calcium palladium phosphide (CaPd2P2) [#139] by PBEsol => lowest zone-center optical phonon frequency (negative if imaginary) 80.12 1/cm, isotropically averaged linear thermal expansion coefficient (TEC) at 300 K 13.87 ×10⁻⁶ K⁻¹, mean Gruneisen parameter ⟨γ⟩ (300 K) 2.220, CP(T = 300 K) 119.40 J/(mol K), S at 298.15 K 162.00 J/(mol K)
AlMoB MAB phase by PET-OMAD-S (machine-learned potential) => lowest zone-center optical phonon frequency (negative if imaginary) 180.3 1/cm, isotropically averaged linear thermal expansion coefficient (TEC) at 300 K 7.237 ×10⁻⁶ K⁻¹, mean Gruneisen parameter ⟨γ⟩ (300 K) 1.555, CP(T = 300 K) 58.32 J/(mol K), S at 298.15 K 52.02 J/(mol K) [observed: linear thermal expansion coefficient 9.5 10⁻⁶/K (polycrystal, 298 to 1573 K, push-rod dilatometry), standard entropy 53.31 J/(mol K) (layered orthorhombic AlMoB, ceramic, 298 K, relaxation calorimetry)]
AgCs2TeCl [#187], element: Ag by PBEsol, harmonic => ω_upper/ω_lower for the first phonon band gap (PBEsol, 1 if none) 1, harmonic ZPVE at the GGA-PBEsol level 14.2 meV atom⁻¹, vibrational entropy at 298 K (PBEsol) 264.5 J/(mol K), vibrational heat capacity at 298 K from PBEsol harmonic phonon calculations 123.0 J/(mol K), mean vibration frequency ⟨ω⟩ of silver atoms with the PBEsol functional 84 1/cm, 1D u_rms (Ag, 298 K, PBEsol) 0.143 Å
La2CoMnO6 (lanthanum cobalt manganite) [#148] by PBEsol, harmonic => vibrational entropy at 298 K (PBEsol) 223 J/(mol K), min ωph(q) over cell-doubling q (PBEsol, < 0 if imaginary) 46 1/cm, PBEsol maximum zone-center phonon frequency without the nonanalytic term 594 1/cm, average phonon wavenumber in GGA-PBEsol 305 1/cm, harmonic ZPVE at the GGA-PBEsol level 56.8 meV atom⁻¹, ω_upper/ω_lower for the first phonon band gap (PBEsol, 1 if none) 1.02 [observed: La2CoMnO6 (P21/c): highest zone-centre phonon 646 cm⁻¹ (polycrystal, 300 K, Raman)]
potassium barium bismuth oxide (KBa2BiO) [#123] by PBEsol, quasi-harmonic to first order, at constant pressure => isobaric heat capacity Cp at 300 K (PBEsol) 126.5 J/(mol K)
potassium calcium magnesium fluoride (K4CaMg3F12) [#229] by a learned potential, quasi-harmonic to first order, at constant pressure, on a structure that the potential relaxed and DFT didn't => heat capacity at constant pressure at 300 K by a learned potential 442 J/(mol K)
rutile magnesium fluoride (MgF2) [#136], P = 3 GPa by PBEsol => lowest zone-center optical phonon frequency (negative if imaginary) 68.33 1/cm, isotropically averaged linear thermal expansion coefficient (TEC) at 300 K 7.844 ×10⁻⁶ K⁻¹, linear thermal expansion coefficient perpendicular to the c axis at 300 K 5.652 ×10⁻⁶ K⁻¹, linear thermal expansion coefficient parallel to the c axis at 300 K 12.23 ×10⁻⁶ K⁻¹, mean Gruneisen parameter ⟨γ⟩ (300 K) 0.863, CP(T = 300 K) 60.15 J/(mol K) [observed: MgF2 (P42/mnm) at ambient pressure: linear thermal expansion coefficient 10.7 10⁻⁶/K (ceramic, 293 to 573 K), linear thermal expansion coefficient 9.4 10⁻⁶/K (single crystal, in the basal plane, 300 K), Grüneisen parameter 1.02 (298 K); MgF2 (sellaite, P42/mnm) at ambient pressure: linear thermal expansion coefficient 14 10⁻⁶/K (along c, 310 K), heat capacity 61.59 J/(mol K) (298 K)]
CuIr3 intermetallic [#221] by PET-OMAD-S (machine-learned potential) => isotropically averaged linear thermal expansion coefficient (TEC) at 300 K 8.954 ×10⁻⁶ K⁻¹, mean Gruneisen parameter ⟨γ⟩ (300 K) 2.712, CP(T = 300 K) 98.12 J/(mol K), S at 298.15 K 151.28 J/(mol K)
scandium niobium tin boride (ScNbSnB2) [#156] by a learned potential, quasi-harmonic to first order, at constant pressure, on a structure that the potential relaxed and DFT didn't => heat capacity at constant pressure at 300 K by a learned potential 96.5 J/(mol K)
marcasite-type osmium diphosphide (OsP2) by r²SCAN, harmonic, at constant volume => harmonic heat capacity at 298 K by r2SCAN 61.5 J/(mol K) [observed: heat capacity 71.14 J/(mol K) (orthorhombic, 298 K)]
Li3AcBi2 intermetallic [#164] by PBEsol, quasi-harmonic to first order, at constant pressure, with the electrons' part, if any => isobaric heat capacity Cp at 300 K (PBEsol) 142.8 J/(mol K)
Ge5Sn [#119] by PBEsol => lowest zone-center optical phonon frequency (negative if imaginary) 56.63 1/cm, isotropically averaged linear thermal expansion coefficient (TEC) at 300 K 5.512 ×10⁻⁶ K⁻¹, mean Gruneisen parameter ⟨γ⟩ (300 K) 0.643, CP(T = 300 K) 140.82 J/(mol K), S at 298.15 K 210.96 J/(mol K)